DFT results

Au$_2$In$_2$Bi (space group Cmc2$_1$); DFT-r2SCAN; permittivity at 633 nm (ε1): -25; permittivity at 633 nm (ε2): 27
rhombohedral yttrium oxyfluoride (space group R$\bar{3}$m); DFT-r2SCAN; formation energy: -4.21 eV/atom [experimental value: formation enthalpy = -1235 kJ/mol (powder, 298 K, oxide melt drop solution calorimetry)]
Ba$_2$Pd$_6$BSb (space group R$\bar{3}$m); DFT-r2SCAN; states at Fermi level with spin-orbit coupling: 0.45 per eV per atom
Y$_3$Ag$_2$Sn$_4$ (space group C2/m); DFT-r2SCAN; interband ε2 (3 eV): 18; interband ε2 (5 eV): 7.2
Sr$_2$Th$_4$H$_{13}$(010) surface (space group Pmmm); DFT-r2SCAN; surface energy: 0.90 J/m2
Y$_3$Ag$_2$Al$_7$ (space group R$\bar{3}$m), W as a dilute alloying solute; DFT-r2SCAN (remark: it replaces Al; with a chemical potential of -0.44 eV for the replaced atom); heat of solution from its element: 1.07 eV
Na$_2$Ti$_{12}$O$_{25}$(001) surface (space group P1); DFT-r2SCAN; surface energy: 0.66 J/m2
epsilon-iron monosilicide; optB88-vdW; elastic constant C33: 357 GPa; elastic constant C44: 150 GPa; elastic constant C66: 150 GPa [experimental value: C44 = 125.2 GPa (single crystal, 300 K)]
C$_{15}$H$_{20}$BrNO$_3$ (space group P2$_1$); r2SCAN+rVV10; energy above hull: 202 meV/atom; cohesive energy: 4.64 eV/atom; density: 1.57 g/cm³
Ge$_2$TeSe$_6$ (space group C2/m); rev-vdW-DF2; density of states within about 0.2 eV of the Fermi level: 0.234 states/eV per atom
Mg$_2$ZnSeS$_2$ (space group Cmc2$_1$); strained cells' stresses (r2SCAN+rVV10); longitudinal modulus, as AMSET was given it: 93 GPa
ordered Ge$_{0.25}$Si$_{0.75}$(101) surface (space group P$\bar{4}$m2), top layer a half layer of Si, then GeSi; DFT-r2SCAN; mean surface energy: 1.52 J/m²; empty surface states below conduction bottom: 0.34 eV; mean tensile surface stress averaged over directions: 0.8 N/m
FrK4Cl5 (space group Immm); r2SCAN+rVV10; electron density of states mass: 0.44 m_e; effective density of conduction states at 300 K: 7.3e+18 per cm³; distance to the next conduction band: 0.97 eV; hole mass: 1.0 m_e; hole density of states mass: 5.3 m_e; effective density of valence states at 300 K: 3.1e+20 per cm³
SrAlF$_5$ (strontium aluminum fluoride) (space group C2/c); DFT-r2SCAN; electron density of states mass: 0.56 m_e; effective density of conduction states at 300 K: 1.1e+19 per cm³; distance to the next conduction band: 1.95 eV; hole mass: 15 m_e; hole density of states mass: 17 m_e; effective density of valence states at 300 K: 1.7e+21 per cm³
BaAg2Ga (space group R-3m); mBEEF; density of states within about 0.4 eV of the Fermi level: 0.505 states/eV per atom
C$_2$H$_{10}$N$_2$OTe$_3$W (space group P2$_1$/c); DFT (LDA); calculated smallest direct gap: 1.294 eV
Ca$_2$NiMnO$_6$ (space group P312); r2SCAN+U; energy above hull: 23 meV/atom; density: 3.87 g/cm³
CuInHfS$_3$ (space group Cmcm); DFT-r2SCAN; r2SCAN gap without the coupling: 0.99 eV
CsKAsH (space group P3m1); DFT-PBEsol; lowest optical phonon at the zone centre (negative if imaginary): 45.83 cm⁻¹
MnNi$_3$Zn$_2$ (space group P4/mmm); DFT-r2SCAN; lattice constant a: 2.893 Å; lattice constant c: 8.520 Å
Ti$_4$CN$_3$ (space group Cmmm); DFT-HSE06 (remark: doubtful: it includes the strain energy of another functional's geometry); formation energy: -1.69 eV/atom
LaNiPdGa (space group P$\bar{6}$m2); DFT-r2SCAN; plasma frequency: 4.79 eV; rms Fermi velocity: 5.33 ×10⁵ m/s; resistivity times mean free path: 12.2 ×10⁻¹⁶ Ω m²; lowest plasma frequency: 3.78 eV; highest plasma frequency: 5.22 eV; resistivity times mean free path along best axis: 10.6 ×10⁻¹⁶ Ω m²
TaW$_2$Mo (space group Pmmm); DFT-r2SCAN; states at the Fermi level per eV per atom of its element (Ta 5d): 0.22; states at the Fermi level per eV per atom of its element (W 5d): 0.29; states at the Fermi level per eV per atom of its element (Mo 4d): 0.37
TlBO$_2$ (thallium metaborate) (space group P4$_1$), O 1s level, reference: IrO2, in space group 136; DFT-r2SCAN; binding energy from the valence band top: 529.34 eV; binding energy shift: -0.66 eV; initial state part of the shift: -2.92 eV; screening part of the shift: 2.27 eV